crystal & space group & system & method & remark & result & measured \\
\hline
BaNbVO6 & P3 & holes & r2SCAN with spin–orbit coupling & - & largest ratio of power factor to scattering time at 300 K 13 ×10¹⁰ W/(m K² s); largest ratio of power factor to scattering time at 600 K 25 ×10¹⁰ W/(m K² s); largest ratio of power factor to scattering time at 900 K 28 ×10¹⁰ W/(m K² s) & - \\
InPd2Ho2 & #127 & - & r2SCAN & - & abs(CQ) for In 173 MHz; highest nuclear quadrupole resonance frequency of indium 28.8 MHz & - \\
BaMoRuP2 & I-4m2 & - & r2SCAN & - & electric field gradient Vzz at P 2.65 ×10²¹ V/m²; EFG asymmetry parameter η at the P site 0.70 & - \\
CoCu2SiSe4 & #121 & - & SCAN+rVV10 & - & calculated band gap 0.31 eV & - \\
ordered AlSb0.25As0.75 & #4 & - & LDA & doubtful: the gap is so narrow that the bands may be crossed or inverted & calculated band gap 0.07 eV & - \\
Pt4Sr3Sb4 & #71 & - & r2SCAN+rVV10 & - & unscreened plasma frequency 3.53 eV; r.m.s. Fermi speed 4.94 ×10⁵ m/s; ρ0 × λ 21.0 ×10⁻¹⁶ Ω m²; min. plasma freq. 2.85 eV; highest plasma frequency ωp in any direction 4.11 eV; best-axis ρλ 16.9 ×10⁻¹⁶ Ω m² & - \\
U2MgK2Se6 & #12 & - & HSE06 & - & calculated Eg (direct) 2.04 eV & - \\
Ga2MnF6 & #15 & (010) surface plane, terminated by 2 F, with 2 F and 2 Ga beneath & r2SCAN+U & - & perpendicular relaxation of the outermost fluorine atoms away from the slab's central plane -0.85 Å & - \\
Zr2ON2 & #139 & - & r2SCAN shifted to the HSE06 gap & - & index of refraction at 589 nm for light polarized perpendicular to the c-axis 2.47; refractive index along the c axis at 589 nm 2.12 & - \\
LaInO3(001) (Pnma)/BaSnO3(110) (Pm-3m) heterostructure, fit 2 & - & - & r2SCAN+rVV10 with HSE06 band edges & - & ΔEv (film relative to the substrate) 0.728 eV; ΔEc (film relative to the substrate) 2.49 eV & the interface of BaSnO3 with LaInO3 (perovskite): conduction band offset = 1.6 eV (in size, approximate) \\
Co4Ti3As4 & #6 & - & r2SCAN & - & closest Co–As contact distance 2.28 Å; closest Ti–As contact distance 2.54 Å & - \\
AgLa3O6 & #10 & at 300 K & r2SCAN & - & volumetric heat capacity at constant volume 2.25 MJ/(m³ K); size of cubic forces relative to harmonic forces in per cent for classical thermal motion 15 & - \\
VCr2ScO6 & #146 & - & r2SCAN+U & - & effective DOS Nv (T = 300 K) 1.2e+21 cm^-3; splitting between the top valence band and the next same-spin band 0.00 eV; energy distance to the opposite-spin VBM 1.01 eV & - \\
K2Ag2NiCl6 & C2/m & - & r2SCAN+U+rVV10 & - & atomic volume 27.9 Å^3/atom & - \\
BiHgN & P-1 & (001) surface, ending in N over Hg & r2SCAN+rVV10 & - & vacuum work function 4.55 eV & - \\
Pt2Pd5Mo & #55 & - & r2SCAN & - & Fermi-level density of states g(EF) in the presence of SOC 0.84 per eV per atom & - \\
VCoNaSe3 & #11 & - & r2SCAN & - & net spin moment 0.12 Bohr magnetons per atom & - \\
Ag2Au6Sn & C2/m & - & r2SCAN & - & density of states at the Fermi energy 0.28 per eV per atom & - \\
Ta8Ge3C & #89 & - & PBEsol & - & formation energy per atom -0.24 eV per atom & - \\
CoNi12Cu3 & P4/mmm & - & LDA & - & net spin moment 0.49 Bohr magnetons per atom & - \\
NbCu2AgSe4 & #111 & vanadium at the niobium position & HSE06 & - & (0/−) thermodynamic transition level above the valence band edge 1.33 eV; (0/−) thermodynamic transition level below the conduction band edge 0.69 eV & - \\
Pt2Ca2Si & #43 & - & r2SCAN & - & elastic modulus c11 148 GPa; elastic modulus c12 70.1 GPa; elastic modulus c13 59.3 GPa; elastic modulus c22 150 GPa; elastic modulus c23 51.8 GPa; elastic modulus c33 114 GPa & - \\
Au2La3 & #127 & - & r2SCAN+SOC & - & formation energy per atom -0.74 eV per atom & - \\
CdDy2Ge2 & #127 & holes & r2SCAN with spin–orbit coupling & The undoped crystal's own electrons and holes change the coefficient by 10 μV/K or more up to 10²¹ per cm³ at 300 K, up to 10²¹ at 600 K and up to 10²¹ at 900 K, and the second set's often at heavier doping and lower temperature too. Those values hang on the overlap, and on giving electrons and holes the same relaxation time. r2SCAN can close a real gap. In the DFT code and without spin-orbit coupling, HSE06 gives these bands no gap & thermopower S with 1e+18 carriers/cm³ at 600 K 2 μV K⁻¹; thermopower S with 1e+19 carriers/cm³ at 600 K 2 μV K⁻¹; thermopower S with 1e+20 carriers/cm³ at 600 K 2 μV K⁻¹; thermopower S with 1e+21 carriers/cm³ at 600 K 2 μV K⁻¹ & - \\
ordered Ge0.25Si0.75 & #51 & +1% uniaxial strain along [100] & PBEsol & - & atomic volume 20.8 Å^3/atom & - \\
Mn3Si2Te6 (manganese silicon telluride) & #163 & - & r2SCAN+rVV10 & - & K/G 1.59; longitudinal sound velocity 3.65 km/s; shear-wave speed cs 2.13 km/s; mean acoustic wave velocity 2.36 km/s; T_Debye 233 K; κL,min 0.48 W/(m K) & Debye temperature = 159 K (trigonal, single crystal, calorimetric, heat-pulse relaxation calorimetry) \\
MAX-phase GaTa2C & - & (0001) surface plane & r2SCAN & on the Ta side of (0001), next to Ta & r2SCAN activation energy for dissociation of adsorbed H2O 0.35 eV; dissociative chemisorption energy of H2O with fragments on neighbouring sites at the r²SCAN level -2.83 eV; r2SCAN transition-state energy for H2O dissociation -0.416 eV & - \\
ZnCu2SiSe2Te2 & #42 & - & HISS & - & atomic volume 23.9 Å^3/atom & - \\
zircon-type gadolinium vanadate & - & - & HSEsol & - & polycrystalline shear modulus G 50.8 GPa; E_iso 136 GPa; isotropic Poisson's ratio 0.339; C11 252 GPa; C12 46.9 GPa; C13 89.2 GPa & - \\
AgRb2Cl7 & #12 & - & r2SCAN+rVV10 & - & Cl–Cl nearest-neighbor distance 2.29 Å; closest Ag–Cl contact distance 2.32 Å; closest Rb–Cl contact distance 3.34 Å & - \\
ZnBa2Sb2 & #72 & - & r2SCAN+rVV10 & - & rms vibrational amplitude of barium along a single axis at T = 0 K 0.042 Å; rms vibrational amplitude of zinc along a single axis at T = 0 K 0.049 Å; rms vibrational amplitude of antimony along a single axis at T = 0 K 0.041 Å & - \\
CoRh4Ga3 & Pmmm & - & r2SCAN & - & unscreened plasma frequency 3.01 eV; r.m.s. Fermi speed 3.96 ×10⁵ m/s; ρ0 × λ 26.0 ×10⁻¹⁶ Ω m²; min. plasma freq. 2.34 eV; highest plasma frequency ωp in any direction 3.74 eV; best-axis ρλ 17.3 ×10⁻¹⁶ Ω m² & - \\